Formula  Space group  Functional  RPA equilibrium volume [Å³ per atom]  measured
Li2Ti6O13  C2/m  the RPA on the volume (on PBEsol's orbitals)  12.48  volume = 12.32 Å³/atom (diffraction)
CeCs2I6  Fm-3m  the RPA on the volume (on PBEsol's orbitals)  44.69  -
BiNaO2  C2/c  the RPA on the volume (on PBEsol's orbitals)  15.41  volume = 15.60 Å³/atom (diffraction)
Na3InP2O8  C2/m  the RPA on the volume (on PBEsol's orbitals)  11.80  Na3InP2O8 (P21/m): volume = 11.85 Å³/atom (diffraction)
BiLi11O8  C2/m  the RPA on the volume (on PBEsol's orbitals)  9.08  -
BeFeSi  Fdd2  the RPA on the volume (on PBEsol's orbitals)  9.93  -
Mg3PoSe2  Imm2  the RPA on the volume (on PBEsol's orbitals)  28.98  -
InBeCuS3  P2_1  the RPA on the volume (on PBEsol's orbitals)  18.47  -
SrLaTcN4  Pnma  the RPA on the volume (on PBEsol's orbitals)  15.59  -
Na2Ag3SbO8  R-3  the RPA on the volume (on PBEsol's orbitals)  14.02  -
Rb2Li2SiO4  P-1  the RPA on the volume (on PBEsol's orbitals)  14.18  -
MgSO3·5H2O  P1  the RPA on the volume (on PBEsol's orbitals)  8.85  -
Li2BeGeO4  C2221  the RPA on the volume (on PBEsol's orbitals)  9.66  -
FrAgAt2  P4/nmm  the RPA on the volume (on PBEsol's orbitals)  44.93  -
LiCsBrCl  Cmcm  the RPA on the volume (on PBEsol's orbitals)  31.01  -
MnLiO4  Cmcm  the RPA on the volume (on PBEsol's orbitals)  12.31  volume = 12.27 Å³/atom (diffraction)
Pb2Na2Ge2O7  P-3  the RPA on the volume (on PBEsol's orbitals)  15.31  -
Cs2Po  P-62m  the RPA on the volume (on PBEsol's orbitals)  54.33  -
ZnNaPSe4  I-4  the RPA on the volume (on PBEsol's orbitals)  27.30  -
InLiF4  Pbcn  the RPA on the volume (on PBEsol's orbitals)  11.57  volume = 11.54 Å³/atom (diffraction)